First-principles data

SrCo2Ga9 (space group No. 191) by r²SCAN → energy above hull 4 meV/atom, cohesive energy 3.38 eV/atom, states at Fermi level 0.13 per eV per atom, unenhanced Sommerfeld coefficient 3.7 mJ/(mol K²), density 6.75 g/cm³
Ti47Zr27Al26 metallic glass (at.%) by r²SCAN (remark: a learned potential made the glass; some cells are partly ordered) → vibrational entropy at 300 K 3.69 k_B per atom, zero-point energy 35.9 meV/atom
LaAgOS (space group No. 129) by r²SCAN → isochoric heat capacity (50 K) 32.0 J/(mol K), isochoric heat capacity (100 K) 58.8 J/(mol K), isochoric heat capacity (200 K) 82.4 J/(mol K), isochoric heat capacity (298 K) 90.8 J/(mol K), isochoric heat capacity (600 K) 97.2 J/(mol K), isochoric heat capacity (1000 K) 98.8 J/(mol K)
Ru5Co (space group No. 65) by PBEsol+DMFT → electronic heat capacity coefficient γ 20.490 mJ/(mol K²)
BaLa7Mn8O24 (space group No. 221) by r2SCAN+U → energy above hull 21 meV/atom, states at Fermi level 0.07 per eV per atom, unenhanced Sommerfeld coefficient 7.2 mJ/(mol K²), density 6.73 g/cm³
NiAuSn2 (space group Pmmn) by r²SCAN → energy above hull 76 meV/atom, cohesive energy 3.77 eV/atom, states at Fermi level 0.43 per eV per atom, unenhanced Sommerfeld coefficient 4.04 mJ/(mol K²), density 10.22 g/cm³, formation energy with spin-orbit coupling -0.122 eV/atom
wakefieldite (YVO4) by r2SCAN+rVV10, harmonic, at constant volume → harmonic heat capacity at 298 K by r2SCAN 110.4 J/(mol K) [experiment: heat capacity 104 J/(mol K) (single crystal, 300 K)]
CaNiZn (space group No. 194) by r²SCAN → energy above hull 72 meV/atom, cohesive energy 2.91 eV/atom, states at Fermi level 0.49 per eV per atom, unenhanced Sommerfeld coefficient 3.51 mJ/(mol K²), density 4.65 g/cm³
ScRh5In4 (space group P4/mmm) by r²SCAN → energy above hull 40 meV/atom, cohesive energy 4.73 eV/atom, states at Fermi level 0.50 per eV per atom, unenhanced Sommerfeld coefficient 11.8 mJ/(mol K²), density 10.28 g/cm³
SrMg8Ag4 (space group I4/mmm) by r²SCAN → energy above hull 23 meV/atom, cohesive energy 2.23 eV/atom, states at Fermi level 0.48 per eV per atom, unenhanced Sommerfeld coefficient 14.6 mJ/(mol K²), density 4.23 g/cm³
antifluorite Li2O by PET-OMAD-S (machine-learned potential) → mean linear thermal expansion coefficient at 300 K 20.76 10⁻⁶/K, mean Grüneisen parameter at 300 K 1.363, heat capacity at constant pressure at 300 K 53.79 J/(mol K), entropy at 298.15 K 36.60 J/(mol K) [experiment: linear thermal expansion coefficient 33.6 10⁻⁶/K (298 to 1273 K), heat capacity 54.1 J/(mol K) (298 K), standard entropy 9.056 cal/(mol K) (fluorite, 298 K)]
BaCu2In (space group No. 194) by r²SCAN → energy above hull 89 meV/atom, cohesive energy 3.26 eV/atom, states at Fermi level 0.55 per eV per atom, unenhanced Sommerfeld coefficient 5.20 mJ/(mol K²), density 6.26 g/cm³
BaAgAl2 (space group No. 166) by r²SCAN → energy above hull 62 meV/atom, cohesive energy 3.26 eV/atom, states at Fermi level 0.43 per eV per atom, unenhanced Sommerfeld coefficient 4.04 mJ/(mol K²), density 4.59 g/cm³
Ti3Au5 (space group No. 123) by r²SCAN → energy above hull 30 meV/atom, cohesive energy 4.35 eV/atom, states at Fermi level 0.53 per eV per atom, unenhanced Sommerfeld coefficient 10.00 mJ/(mol K²), density 13.81 g/cm³, formation energy with spin-orbit coupling -0.488 eV/atom
CuGaTeS (space group No. 9) by r²SCAN → vibrational entropy (50 K) 18.0 J/(mol K), vibrational entropy (100 K) 51.2 J/(mol K), vibrational entropy (200 K) 103.6 J/(mol K), vibrational entropy (298 K) 139.6 J/(mol K), vibrational entropy (600 K) 206.8 J/(mol K), vibrational entropy (1000 K) 257.2 J/(mol K)
Fe2CoNi (space group No. 160) by PBEsol+DMFT → electronic heat capacity coefficient γ 53.84 mJ/(mol K²)
ScRu2Si2 (space group No. 57) by r²SCAN → energy above hull 14 meV/atom, cohesive energy 6.05 eV/atom, states at Fermi level 0.11 per eV per atom, unenhanced Sommerfeld coefficient 1.35 mJ/(mol K²), density 6.89 g/cm³
V2CrN (space group No. 194) by PBEsol+DMFT → electronic heat capacity coefficient γ 18.664 mJ/(mol K²)
Zr2Rh2In3 (space group C2/m) by r²SCAN → energy above hull 76 meV/atom, cohesive energy 4.79 eV/atom, states at Fermi level 0.53 per eV per atom, unenhanced Sommerfeld coefficient 8.82 mJ/(mol K²), density 8.74 g/cm³
Ti2N (space group No. 166), at 8 GPa by PBEsol+DMFT → electronic heat capacity coefficient γ 8.022 mJ/(mol K²)
BaSr2As4 (space group No. 43) by r2SCAN+rVV10 → vibrational entropy (50 K) 42.7 J/(mol K), vibrational entropy (100 K) 117.6 J/(mol K), vibrational entropy (200 K) 222.6 J/(mol K), vibrational entropy (298 K) 288.4 J/(mol K), vibrational entropy (600 K) 408.8 J/(mol K), vibrational entropy (1000 K) 497.7 J/(mol K)
IrPd2Bi4 (space group No. 12) by r²SCAN → energy above hull 52 meV/atom, cohesive energy 3.64 eV/atom, states at Fermi level 0.42 per eV per atom, unenhanced Sommerfeld coefficient 7.00 mJ/(mol K²), density 12.2 g/cm³, formation energy with spin-orbit coupling -0.080 eV/atom
MnGe (space group P213) by PBEsol+DMFT → electronic heat capacity coefficient γ 33.42 mJ/(mol K²) [experiment: Sommerfeld coefficient 16 mJ/(mol K²)]
NbTi2Sn2S10 (space group C2/m) by PBEsol+DMFT → electronic heat capacity coefficient γ 6.75 mJ/(mol K²)